First-principles data

| compound | space group | system | theory | remark | result | measured |
|---|---|---|---|---|---|---|
| Cs$_{3}$FrBr$_{4}$ | Cmmm | - | r2SCAN | - | a 10.40 Å; length of lattice vector b 14.71 Å; unit-cell parameter c 5.201 Å; density 3.927 g cm⁻³; mean nearest-neighbor separation 3.663 Å | - |
| ferroelectric NbLiO$_{3}$ | - | biaxially strained by +1% in the (0001) plane | r2SCAN+rVV10 | - | E$_{strained}$ − E$_{unstrained}$ 1.520 meV atom⁻¹; average in-plane normal stress (+ tensile, − compressive) 2.292 GPa | - |
| CdSiF$_{6}$ | R$\bar{3}$ | using the HgSiF$_{6}$ cell parameters | r2SCAN | - | mean nearest-neighbor separation 1.762 Å; average Cd-site bond length (6 nearest neighbors) 2.238 Å | - |
| InNiPd | P4/nmm | - | HSE06 | - | calculated band-gap energy 0.0 eV | - |
| Li2MnSnBr6 | R3, #146 | - | r2SCAN+U+rVV10 | - | EFG V$_{zz}$ (Mn) 0.197 ×10²¹ V/m²; quadrupole asymmetry parameter for manganese 0.00; Mn NQCC (absolute value) 1.57 MHz; maximum manganese nuclear quadrupole resonance (NQR) frequency 0.472 MHz; EFG V$_{zz}$ (Sn) 1.12 ×10²¹ V/m²; quadrupole asymmetry parameter for tin 0.03 | - |
| WCaO$_{4}$ | I4$_{1}$/a | - | revPBE+D3 | - | ΔH$_{f}$ -2.6 eV/atom | formation enthalpy -1640.2 kJ/mol (tetragonal, 298 K) |
| Al$_{6}$MgSc$_{5}$ | Immm | - | r2SCAN | - | CIE 1976 lightness 81; CIELAB a* (+ red, − green) 0.00; CIE b* 1; C*$_{ab}$ 1 | - |
| KSnMoF6 | P3 | - | r2SCAN+U | - | electron density-of-states effective mass 2.1 m0; CB effective density of states at room temperature 7.8e+19 cm⁻³; spacing of the two lowest conduction bands in the spin channel of the CBM 0.26 eV; hole effective mass m$_{h}$* 5.2 m0; valence-band density-of-states effective mass 8.3 m0; VB effective density of states at room temperature 6e+20 cm⁻³ | - |
| ordered In$_{0.125}$Ga$_{0.875}$N | Cm | - | r2SCAN | - | stiffness matrix element C$_{44}$ 102 GPa; stiffness matrix element C$_{55}$ 88.8 GPa; stiffness matrix element C$_{66}$ 88.4 GPa; stiffness matrix element C$_{15}$ 0.4 GPa; stiffness matrix element C$_{25}$ 0.8 GPa; stiffness matrix element C$_{35}$ 0.9 GPa | - |
| PdPtSn4 | P4/mmm | - | r2SCAN+SOC | - | electronic density of states near the Fermi level (within about 0.2 eV) 0.357 states/eV per atom | - |
| YNb2Mn9 | C2/m | - | r2SCAN | - | g(E$_{F}$) 0.49 per eV per atom | - |
| UY$_{2}$NaS$_{6}$ | R3 | - | r2SCAN+rVV10 | - | energy offset ΔE to the next same-spin valence band 0.65 eV; absolute energy difference between the majority- and minority-spin VBMs 0.65 eV | - |
| GaZrSc$_{2}$ | P4/mmm | - | PBEsol | - | product of resistivity and electron mean free path in the ab plane 10.41 10⁻¹⁶ Ω m²; out-of-plane (c-axis) ρλ product 18.02 10⁻¹⁶ Ω m²; Poisson's ratio (Voigt–Reuss–Hill average) 0.256; isotropic aggregate V$_{P}$ 5.282 km s⁻¹; transverse elastic wave velocity in the polycrystal 3.024 km s⁻¹; Debye temperature (elastic) 365.4 K | - |
| Pr2O2Se | P-3m1 | holes | r2SCAN with spin–orbit coupling | - | (S²σ/τ)_max at room temperature 5.1 ×10¹⁰ W/(m K² s); (S²σ/τ)_max at T = 600 K 14 ×10¹⁰ W/(m K² s); (S²σ/τ)_max at T = 900 K 26 ×10¹⁰ W/(m K² s) | - |
| ScBa$_{3}$Te$_{5}$ | P6$_{3}$/mcm | (11$\bar{2}$0)-oriented surface | r2SCAN+rVV10 | - | vacuum work function 2.8 eV | - |
| K$_{2}$Si$_{4}$O$_{9}$ | P6$_{3}$/m | - | r2SCAN | - | rms atomic displacement of potassium per Cartesian direction at 0 K 0.060 Å; rms atomic displacement of silicon per Cartesian direction at 0 K 0.040 Å; rms atomic displacement of oxygen per Cartesian direction at 0 K 0.056 Å | - |
| RhMnTi$_{4}$ | P4/mmm | - | r2SCAN | - | Im ε$_{inter}$ at ħω = 0.5 eV 90; Im ε$_{inter}$ at ħω = 0.75 eV 59; Im ε$_{inter}$ at ħω = 1 eV 36; Im ε$_{inter}$ at ħω = 1.25 eV 29; Im ε$_{inter}$ at ħω = 1.5 eV 28; Im ε$_{inter}$ at ħω = 2 eV 28 | - |
| Al$_{5}$CrLa | P4/mmm | - | r2SCAN | metallic, and in good metals electrons carry most of the heat | K/G 1.36; longitudinal sound velocity 6.06 km s⁻¹; v$_{t}$ 3.69 km s⁻¹; average acoustic velocity 4.08 km s⁻¹; Θ$_{D}$ 445 K; minimum phonon thermal conductivity 1.0 W/m-K | - |
| ZnZr$_{5}$Sb$_{3}$ | P6$_{3}$/mcm | (10$\bar{1}$1)-oriented surface, top layer Zn, then Zr | r2SCAN | - | vacuum work function 3.7 eV | - |
| AuZnNi$_{8}$Mg$_{2}$ | P$\bar{4}$m2 | - | PET-OMat-S (machine-learned potential) | - | lowest optical phonon frequency at Γ (imaginary shown as negative) 76.81 cm⁻¹ | - |
| EuOs2P2 | I4/mmm, #139 | - | r2SCAN | - | ⟨q$_{Bader}$⟩(Eu) 1.42 e; ⟨q$_{Bader}$⟩(Os) -0.30 e; ⟨q$_{Bader}$⟩(P) -0.41 e | - |
| P6$_{3}$/mmc Mg(0001) grown on C2/c CaGa$_{4}$O$_{7}$(100) | - | - | r2SCAN+rVV10 | this method failed a lab check: work of separation | work of separation 1.82 J m-2 | - |
| Na2PuF8 | I4/mmm, #139 | - | HSE06 | - | calculated band-gap energy 2.6 eV | - |
| ZnAuLaSb$_{2}$ | P3m1 | - | AM05 | doubtful: the gap is so narrow that the bands may be crossed or inverted | calculated band-gap energy 0.1 eV | - |
| Y$_{4}$CTe$_{2}$Se | P2/m | - | r2SCAN | - | CIE 1976 lightness 61; CIELAB a* (+ red, − green) 1; CIE b* 4; C*$_{ab}$ 5 | - |
| Ti5Si3 on Si(111), with segregated Pt | - | - | r2SCAN | - | interfacial energy 0.46 J m-2 | - |
| rhombohedral Bi$_{2}$Se$_{3}$ | R$\bar{3}$m | - | r2SCAN+rVV10 | - | B$_{0}$ 34 GPa | bulk modulus 53 GPa (rhombohedral tetradymite, 300 K, high-pressure powder XRD) |
| K2PrSbS4 | P21 | - | HSE06 | 4f levels left out | calculated band-gap energy 1.8 eV | - |
| WNb$_{3}$O$_{8}$ | Pm$\bar{3}$m | uniaxial strain ε = +2.4% along [111] | r2SCAN | doubtful | lowest optical phonon frequency at Γ (imaginary shown as negative) -194.2 cm⁻¹ | - |
| MnHgCdMgO$_{4}$ | Cm | - | PET-OMat-S (machine-learned potential) | not the ground state | B$_{0}$ 95 GPa | - |
| NiLuSiN | P4/nmm | - | PBEsol | - | C33 348.0 GPa; C44 103.3 GPa; Poisson's ratio (Voigt–Reuss–Hill average) 0.298; isotropic aggregate V$_{P}$ 5.543 km s⁻¹; transverse elastic wave velocity in the polycrystal 2.973 km s⁻¹; Debye temperature (elastic) 423.1 K | - |
| VSc$_{3}$Mg$_{2}$S$_{8}$ | R$\bar{3}$m | - | r2SCAN with spin–orbit coupling | - | orbital moment μ$_{L}$ of V with magnetisation parallel to [110] -0.033 μB | - |